Within DFT-r2SCAN, ErPd2Si2 [I4/mmm] is found to have a nearest neighbours (Si–Si) of 2.30 Å, a nearest neighbours (Pd–Si) of 2.44 Å and a nearest neighbours (Er–Si) of 3.12 Å. Within DFT-PBEsol, InLaSe<sub>3</sub> [P2<sub>1</sub>/m, monoclinic] is found to have a lowest optical phonon at the zone centre (negative if imaginary) of 43.77 cm⁻¹. Mg7Bi [Fm-3m] was studied in DFT-r2SCAN, where its volume equals 23.4 Å³/atom. Sc3InS6 [R3] (at 600 K) was studied in DFT-r2SCAN, where its lattice thermal conductivity (a) equals 1.5 W/(m K), its lattice thermal conductivity (b) equals 1.5 W/(m K) and its lattice thermal conductivity (c) equals 1.7 W/(m K). α-Ta (+2.4% uniaxial deformation along [111]) was studied in PET-OMat-S (machine-learned potential), where its energy relative to the unstrained cell equals 3.678 meV/atom and its uniaxial stress, positive in tension equals 2.821 GPa. Within r²SCAN+rVV10, Ba3Ga4O9 [R-3m] (remark: doubtful) is found to have a hole mass (harmonic mean over directions) of 1.503 m_e. Within DFT-r2SCAN, AgYLa<sub>4</sub> [P4/mmm, tetragonal] is found to have an interband ε2 (0.5 eV) of 59, an interband ε2 (0.75 eV) of 40, an interband ε2 (1 eV) of 40, an interband ε2 (1.25 eV) of 35, an interband ε2 (1.5 eV) of 31 and an interband ε2 (2 eV) of 20. Bi<sub>2</sub>Sr<sub>2</sub>O<sub>7</sub> [Imma, orthorhombic] was studied in DFT-r2SCAN, where its mean electron effective mass equals 0.31 m_e. Within r²SCAN+rVV10, ordered K₀.₅Li₀.₅BeCl₃ [R-3] is found to have a field gradient's asymmetry (Be) of 0.00, a quadrupole coupling size (Be) of 1.26 MHz, a highest NQR line (Be) of 0.630 MHz, a field gradient Vzz (Cl) of 9.10 ×10²¹ V/m², a field gradient's asymmetry (Cl) of 0.52 and a quadrupole coupling size (Cl) of 18.0 MHz. Au<sub>2</sub>SrSiS<sub>3</sub>Se [P1, triclinic] was studied in DFT (LDA), where its hole mass (harmonic mean over directions) equals 0.420 m_e. Ag<sub>6</sub>TeO<sub>6</sub> [R-3, rhombohedral] was studied in DFT-r2SCAN, where its electron Frohlich coupling equals 1.77, its electron polaron binding equals 48 meV, its electron polaron mass equals 0.79 m_e, its hole Frohlich coupling equals 3.24, its hole polaron binding equals 90 meV and its hole polaron mass equals 4.3 m_e. Within r²SCAN+rVV10 with HSE06 band edges, AgBaTeF [P4/nmm, tetragonal] is found to have a p type limit above valence band of -0.88 eV and a n type limit below conduction band of 1.40 eV. Within DFT-r2SCAN, MgY<sub>4</sub>La [P4/mmm, tetragonal] is found to have a bulk modulus of 38 GPa. Within DFT-r2SCAN, PtAgCaGe<sub>2</sub> [I-4m2, tetragonal] is found to have a resistivity times mean free path, ρλ (along c) of 11.13 10⁻¹⁶ Ω m². Within Boltzmann equation in PET-MAD, on a structure that the potential relaxed and DFT didn't, Sn<sub>2</sub>PtCaO<sub>6</sub> [Cmmm, orthorhombic] (temperature: 300) is found to have a mean width of the phonons, as a share of their frequency, at 300 K by the Boltzmann equation in a learned potential of 1.27 %, a share of the lattice thermal conductivity that is tunnelling between modes at 300 K by the Boltzmann equation in a learned potential of 1.43 %, a share of the heat-carrying phonons' scattering that is by four-phonon collisions at 300 K by the Boltzmann equation in a learned potential of 5.2 % and a free path beyond which half of the heat is carried at 300 K by the Boltzmann equation in a learned potential of 95.8 nm. Al on Mg's site in Ba2MgSi2O7 [P-421m] was studied in DFT-HSE06, where its transition level above valence band (+1/0) equals 5.89 eV, its transition level below conduction band (+1/0) equals 0.38 eV, its transition level above valence band (0/-1) equals 5.96 eV and its transition level below conduction band (0/-1) equals 0.31 eV. Sn<sub>3</sub>InCa<sub>2</sub> [Cmmm, orthorhombic] was studied in DFT-r2SCAN, where its electrons per atom (filled shells, Sn 5p) equals 3.0 and its band centre from the Fermi level (filled shells, Sn 5p) equals -2.30 eV. cubic NbC (100) deposited on cubic HoAuSn (110) was studied in r²SCAN+rVV10 with HSE06 band edges (remark: this method failed a lab check: a barrier's change between two metals on one substrate; 4f levels left out), where its electron barrier equals 0.0689 eV and its hole barrier equals -0.0287 eV. Within DFT-HSE06, Ruddlesden–Popper Zr<sub>2</sub>Ba<sub>3</sub>O<sub>7</sub> (temperature: 300) is found to have a lattice thermal conductivity along c at 300 K by the Boltzmann equation in HSE06 of 1.87 W/(m K). IrBaSi [Cmce, orthorhombic] was studied in DFT-r2SCAN, where its colour CIELAB (L*) equals 67, its colour CIELAB (a*) equals 4, its colour CIELAB (b*) equals 0.00 and its colour CIELAB (C*) equals 4. Within DFT-HSE06, YAlGeO5 [C2/c] is found to have a calculated band gap of 5.29 eV. Within DFT-r2SCAN, WVNb [P4/nmm, tetragonal] is found to have a permittivity at 633 nm (ε1) of -2.6 and a permittivity at 633 nm (ε2) of 28. Within r²SCAN + spin-orbit coupling, CrNa<sub>6</sub>Cl<sub>8</sub> [I4/mmm, tetragonal] is found to have an orbital moments (spins along c, Cr) of -0.030 μB. Within r²SCAN+U, Na2MnSi2O6 [Pnnm] is found to have a mean Bader basin volume (Na) of 8.0 Å³, a mean Bader basin volume (Mn) of 10.7 Å³, a mean Bader basin volume (Si) of 2.8 Å³ and a mean Bader basin volume (O) of 16.3 Å³. Al<sub>2</sub>InTe<sub>3</sub> [C2/m, monoclinic] was studied in r²SCAN+D3(BJ), where its lowest optical phonon at the zone centre (negative if imaginary) equals 37.75 cm⁻¹. Within r²SCAN + spin-orbit coupling, CaBaTe<sub>4</sub> [P4/nbm, tetragonal] (remark: The undoped crystal's own electrons and holes change the coefficient by 10 μV/K or more up to 10¹⁹ per cm³ at 600 K and up to 10¹⁹ at 900 K, and the second set's often at heavier doping and lower temperature too. Those values, of which some even have their sign reversed, hang on the gap, and on giving electrons and holes the same relaxation time. r2SCAN usually makes a gap too narrow. HSE06 gives these bands a gap of 0.80 eV) is found to have a undoped Seebeck coefficient (300 K) of 26 μV/K, a undoped Seebeck coefficient (600 K) of -11 μV/K and a undoped Seebeck coefficient (900 K) of -24 μV/K. Within DFT-r2SCAN, ZnSbF7 [Imma] is found to have a gap slope with pressure of -121 meV/GPa, a calculated gap slope with log volume of 0.97 eV, a calculated least direct gap slope with log volume of 0.97 eV and a hydrostatic bulk modulus of 8.0 GPa. Within PBE+D3, AlB2-type CrB2 [P6/mmm] is found to have a lattice constant a of 2.932 Å and a lattice constant c of 3.010 Å. In the lab, it shows a = 2.969 Å (hexagonal). tungstenite (WS<sub>2</sub>) [P6<sub>3</sub>/mmc, hexagonal] was studied in HSE06+D3, where its calculated smallest direct gap equals 2.325 eV. As measured, WS2 (P63/mmc) has a smallest direct gap of 1.97 eV (spectroscopic ellipsometry). SrZnVP<sub>2</sub>O<sub>8</sub> [P-1, triclinic] was studied in r²SCAN+U, where its nearest neighbours (P–O) equals 1.50 Å, its nearest neighbours (Zn–O) equals 1.93 Å, its nearest neighbours (V–O) equals 2.10 Å and its nearest neighbours (Sr–O) equals 2.54 Å. InTe [Fm-3m] (+1.5% shear strain between [001] and [110]) was studied in DFT-PBEsol, where its lowest optical phonon at the zone centre (negative if imaginary) equals 86.43 cm⁻¹. Within r²SCAN+rVV10, F-43m InAs(100) on I-42d MgGeAs2(001) is found to have a shortest distance across of 2.44 Å.